DFT results

Ca2IP [R-3m, no. 166], (11-20) biaxial strain, ε = -1.6%; PET-OMat-S+D3(BJ) (machine-learned potential); volume: 27.8 Å³/atom; vs expt.: unstrained Ca2IP (R-3m): volume = 29.75 Å³/atom (diffraction)
SrLuCuTe3 [Cmcm]; r2SCAN; net moment: 0.00 μB/atom
perovskite CdO3V [Pnma, no. 62], double counting: following, kelvin: 600; PBEsol+DMFT at 600 K, paramagnetic; paramagnet's gap by DMFT: 0.0 eV; mass enhancement by DMFT: 2.1; electronic heat capacity coefficient γ by DMFT, per formula unit: 15.7 mJ/(mol K²); paramagnet's largest lasting local moment along one axis by DMFT: 0.6 μB; largest instantaneous local moment along one axis by DMFT: 1.58 μB
CsRbO [Pnma]; r²SCAN+rVV10; density: 5.15 g/cm³; energy above competing phases: 16 meV/atom; cohesive energy: 2.63 eV/atom
CsKH2F4 [I422]; HSE06@PBE; calculated smallest direct gap: 8.619 eV
MoN2Ti [P-6m2, no. 187], same cell size and shape as HfTiN2; PBEsol (remark: without LO-TO splitting); top optical phonon: 590 cm-1
TaS2 [R-3m], sheet, 4 layers; optB88-vdW; cleavage energy: 0.55 J/m2
BBeTa [P-6m2, no. 187]; PBEsol; phonon-limited resistivity at 300 K along the best direction: 13.95 μΩ cm; ratio of the highest to the lowest resistivity by direction: 1.13; resistivity at 300 K of a square wire 8 nm wide: 71.9 μΩ cm